Computed values

Ge3SbTe6 (P21/m), (20-3) surface / r2SCAN+rVV10 / specific surface energy 0.26 J/m2
In2SnO5 (Cmcm), O vacancy, site 8f at 0 0.05 0.12, in the growth that favours it most / r2SCAN with HSE06 band edges / E_f(q = +2, EF = E_VBM) -3.65 eV
Y5SbSe4 (C2/m), Br substituting for Se (site 2 of 2), 1 in 20 / DFT-PBEsol (remark: doubtful) / energy of substitution 1.47 eV
monoclinic MgCd2Te3 (#9) / Boltzmann equation in the hybrid HSE06 / κL anisotropy (max/min) at 300 K from the HSE06 phonon BTE 1.12 / LTC in the most thermally resistive direction at 300 K from the phonon Boltzmann equation at the HSE06 level 4.39 W m-1 K-1 / phonon ⟨Γ/ω⟩ at 300 K (HSE06, BTE) 1.40 % / HSE06-BTE ⟨κl⟩ at 300 K 4.64 W m-1 K-1 / orientation-averaged phonon thermal conductivity at 300 K for a crystallite size of 20 nm, calculated with the HSE06 hybrid functional 0.993 W m-1 K-1
tetragonal La2CoAuN (#123) / DFT-r2SCAN / absorption cross section per unit volume of a small sphere in water from 400 to 700 nm 26 μm²/μm³ / absorption cross section per unit volume of a small sphere in water from 700 to 1350 nm 6.7 μm²/μm³
monoclinic Sr8AlHf7N16 (#12), (12-1) slab / DFT-r2SCAN / vacuum work function 3.28 eV
Magnéli phase V9O17, -0.75% biaxial strain in the (001) plane / DFT-r2SCAN / magnetic moment 0.42 μB per atom
monoclinic Ba2Sr5Ca5 (#12) / DFT-r2SCAN / elastic constant C46 0.1 GPa
κ-alumina, Co at the Al position, site 4a at 0.18 0.66 0.01, in the growth that favours it most / r2SCAN with HSE06 band edges / E_f(q = -1, EF = E_VBM) 3.83 eV / E_f(q = -2, EF = E_VBM) 9.89 eV
trigonal TmCrTeO6 (#163) / r2SCAN+U / maximum sphere-projected spin moment ms without 4f moments 2.42 μB
Ga2Se3 (C2/m) / r2SCAN+rVV10 shifted to the HSE06 gap / a-axis refractive index at 589 nm 2.66 / nb(589 nm) 3.03 / n(589 nm, E ⊥ ab) 3.10 [expt.: Ga2Se3 (F-43m): refractive index = 2.7 (Wemple-DiDomenico fit to the index from reflectance below the gap)]
kermesite (antimony oxysulfide) / r2SCAN and r2SCAN+rVV10 / ε_inf 7.81 / ε_ion 20.0 / refractive index (RI) 2.79 / optical anisotropy Δn 0.458 / sub-bandgap reflectance 0.224 / electronic polarisability 18.4 Å³ per formula unit [expt.: refractive index = 2.75 (kermesite, at 589 nm, anisotropic crystal)]
orthorhombic CoSbSe (#61) / G0W0@r2SCAN (with r2SCAN's spin-orbit coupling added) / calculated min. direct gap (G0W0, incl. SOC) 0.87 eV / calculated minimum direct gap minus fundamental gap from G0W0 with spin-orbit coupling 0.09 eV
tetragonal Cu2Ag (#139) / DFT-r2SCAN / electronic DOS at the Fermi energy 0.30 per eV per atom
VNi14Ge (P4/mmm) / r2SCAN+SOC / spin magnetization 0.42 T
rock-salt KBr (Fm-3m), (001) surface, 9.8 Å film / DFT-HSE06 / specific surface energy 0.11 J/m2